hexagonal titanium diboride
functional: PBEsol, Reuss's bound at 300 K, on the crystal relaxed again in that
K_0: 254 GPa
measured: bulk modulus 252 GPa (hexagonal, from single-crystal elastic constants)

Fm3̄m LiI(100) deposited on Pnma Ca₂Ge(100)
functional: r2SCAN+rVV10 with HSE06 band edges
barrier height for holes going from LiI to Ca₂Ge: -3.09 eV
barrier height for electrons going from Ca₂Ge to LiI: 1.17 eV

Li2AgNiCl6 [P1]
functional: r2SCAN+U
average electron effective mass: 2.30 mₑ

Ta2VTe2Se4 [P3m1]
functional: r2SCAN+rVV10
density of electronic states at ε_F: 0.32 per eV per atom

Ca2BN2Cl [Pnma], at 600 K
functional: r2SCAN meta-GGA
κ_L,a: 1.6 W m⁻¹ K⁻¹
lattice thermal conductivity κ_l in the b direction: 2.8 W m⁻¹ K⁻¹
phonon thermal conductivity parallel to c: 1.6 W m⁻¹ K⁻¹

2H-tin(IV) sulfide, Sn self-interstitial (Snᵢ)
functional: DD-RSH-CAM
remark: further charges may be stable
(4+/3+) CTL above the VBM: 0.94 eV
(4+/3+) CTL below the CBM: 1.86 eV
(3+/2+) CTL above the VBM: 0.95 eV
(3+/2+) CTL below the CBM: 1.85 eV
(2+/0) CTL above the VBM: 2.13 eV
(2+/0) CTL below the CBM: 0.67 eV

ordered WPtSe₂.₅Te₁.₅ [No. 156]
functional: rVV10
density: 8.777 g cm⁻³
average nearest-neighbour interatomic distance: 2.645 Å
a-axis lattice constant: 3.723 Å
unit cell dimension c: 24.20 Å
⟨d⟩ from the W site to its 6 NNs: 2.713 Å

Cu₂CdSnSeS₃ (010) [No. 8], a half layer of CuS termination above CuS
functional: r2SCAN meta-GGA
work function Φ: 5.6 eV

Ba₂CaAl₂As₄ [No. 12], Mg substituting for Al (MgAl)
functional: r2SCAN+rVV10 with HSE06 band edges
(0/-) CTL above the VBM: 0.14 eV
(0/-) CTL below the CBM: 0.70 eV

Dy₂Ni₂Sn [No. 127], 119Sn Mössbauer spectrum
functional: r2SCAN meta-GGA
δ(Sn) relative to CaSnO₃ or SnO₂: 1.74 mm/s
ΔE_Q(Sn): -0.83 mm/s
main component V_zz of the EFG tensor at Sn: 10.0 ×10²¹ V/m²
tin electric field gradient (EFG) asymmetry parameter: 0.00

Tl₂CuAsO₄ [No. 4], Sb substituting for As (SbAs), on 1 of 4 sublattice sites
functional: GW (G₀W₀@HSE06)
calculated largest energy gap near the Fermi level: 3.468 eV
calculated occupied-unoccupied gap: 3.468 eV

MgAl₂ (101) [No. 141], Mg termination above Al, Mg and Al
functional: r2SCAN meta-GGA
direction-averaged surface stress (tensile positive): 1.9 N/m

HfMo₂Al₂ [No. 127]
functional: r2SCAN meta-GGA
main component V_zz of the EFG tensor at Hf: -3.94 ×10²¹ V/m²
hafnium electric field gradient (EFG) asymmetry parameter: 0.00
Hf quadrupolar coupling constant C_Q (absolute value): 321 MHz
maximum hafnium nuclear quadrupole resonance (NQR) frequency: 68.8 MHz
main component V_zz of the EFG tensor at Mo: -9.60 ×10²¹ V/m²
molybdenum electric field gradient (EFG) asymmetry parameter: 0.07

β-trilithium phosphate, uniaxially strained by -3% along [100]
functional: TPSSh
calculated bandgap energy: 7.4 eV
measured: unstrained Li3PO4 (Pnma): optical gap 8.37 eV (single crystal, 78 K, optical absorption edge at K = 100 cm-1)

In5P2As3 [I-4m2]
functional: r2SCAN+D4
heat of formation: -0.4 eV/atom

L21 TaCo₂Al, (110)-plane biaxial strain: +2%, cell clamped out of plane
functional: vdW-DF-cx
magnetic moment: 0.4 μB per atom
measured: unstrained TaCo2Al (Fm-3m): saturation moment per atom 0.375 μB

Nb₃Fe₈Al [No. 156]
functional: r2SCAN meta-GGA
K_0: 162 GPa

CaNb₂Rh₃ [No. 123]
functional: r2SCAN meta-GGA
mean imaginary part of the interband dielectric function from 800 to 2500 nm: 43

In₇Sb [No. 225]
functional: r2SCAN meta-GGA
mean Bader charge on indium atoms: 0.07 e
mean Bader charge on antimony atoms: -0.52 e

sodium barium orthovanadate [No. 63]
functional: r2SCAN meta-GGA
mean Bader basin volume V_Bader of Na: 10.1 Å³
mean Bader basin volume V_Bader of Ba: 24.8 Å³
mean Bader basin volume V_Bader of V: 7.8 Å³
mean Bader basin volume V_Bader of O: 19.2 Å³

La₂Au₂As₃ [No. 12]
functional: r2SCAN meta-GGA
mean Bader basin volume V_Bader of La: 21.9 Å³
mean Bader basin volume V_Bader of Au: 24.5 Å³
mean Bader basin volume V_Bader of As: 25.5 Å³

Ni₃Pd₅Cu₄ [No. 123]
functional: r2SCAN meta-GGA
volume: 13 Å³ per atom

lanthanum disilicate [No. 12]
functional: r2SCAN meta-GGA
remark: without LO-TO splitting
highest-frequency Γ mode without LO–TO splitting: 1022 cm^-1

ordered Cd₀.₂Zn₀.₈O [No. 160], +2% biaxial strain parallel to (0001)
functional: MACE-MPA-0 (machine-learned potential)
lowest zone-center optical phonon frequency (negative if imaginary): 42.54 cm^-1